DFT results

According to r2SCAN+U, VAsO2 (C2/m, No. 12) has a PDOS(EF) of vanadium 3d orbitals per eV per atom of V of 0.43, a PDOS(EF) of arsenic 4s orbitals per eV per atom of As of 0.041, a PDOS(EF) of arsenic 4p orbitals per eV per atom of As of 0.37 and a PDOS(EF) of oxygen 2p orbitals per eV per atom of O of 0.037.
At the r2SCAN level, the (100) surface of magnesium gallium sulfide (C2/c, No. 15) (outermost layer S, subsurface half a layer of S, S, Ga, 2 Ga, half a layer of S and 2 S) shows a mean of the two principal surface stresses (tension positive) of 0.2 N/m.
At the r2SCAN+D3(BJ) level, AlInO2Cl2 (Pmm2, No. 25) (remark: doubtful: the cell and its end members may not have kept one structure) shows a ΔH_mix relative to InOCl (Pmmn) and AlOCl (Pmmn) of 92.29 meV/atom.
At the r2SCAN level, CrPt6Ag (P4/mmm, No. 123) shows a PDOS(EF) of chromium 3d orbitals per eV per atom of Cr of 1.13, a PDOS(EF) of platinum 5d orbitals per eV per atom of Pt of 0.99 and a PDOS(EF) of silver 4d orbitals per eV per atom of Ag of 0.12.
According to r2SCAN+rVV10, GaSnBiTe (R3m) has a percentage of solar radiation absorbed by an opaque slab of 60 %, a luminous transmittance T_lum for a 10 nm thin film of 29 %, a spectral width of the indefinite-permittivity range of 0.00 eV and a mean imaginary part of the interband dielectric function from 800 to 2500 nm of 2.0.
At the r2SCAN level, Mg3AgIn12 (P4/mmm) shows a volume-normalized absorption cross section of a small nanosphere in water (400–700 nm) of 3.9 μm²/μm³ and a volume-normalized absorption cross section of a small nanosphere in water (700–1350 nm) of 0.96 μm²/μm³.
According to r2SCAN, AgBiPdS3 (P2_12_12_1, No. 19) has a ratio of bulk modulus to shear modulus of 2.58, a longitudinal wave speed cL of 2.87 km/s, a vt of 1.45 km/s, a Debye velocity of 1.63 km/s, a Debye temperature TD of 173 K and a κ_min of 0.41 W/m·K.
At the LDA level, NdCu4P2 (Pnnm, No. 58) shows a volume per atom of 13.9 Å³/atom. Experiment gives it a volume of 15.01 Å³/atom (diffraction).
According to r2SCAN, CaCuZnSi2 (I-4m2, No. 119) has a minimum Si–Si interatomic distance of 2.35 Å, a shortest Cu–Si distance of 2.45 Å, a shortest Zn–Si distance of 2.45 Å and a shortest Ca–Si distance of 3.10 Å.
At the r2SCAN+rVV10 level, Tl2HgPaBr6 (P1, No. 1) shows an onset of opposite-spin states below the top of the valence band of 1.55 eV and an opposite-spin CBM relative to the overall CBM of 0.41 eV.
According to HSEsol, Al substituting for Si (4-fold site) in Sr2Zn4GeSi3 (P-4m2) (1 in 12) (remark: doubtful) has a density of states N(E) averaged over approximately EF ± 0.4 eV of 0.148 states/eV per atom.
At the r2SCAN level, amorphous Si58B24Ge18 oxide (remark: a learned potential made the glass) shows a static k value of 4.26.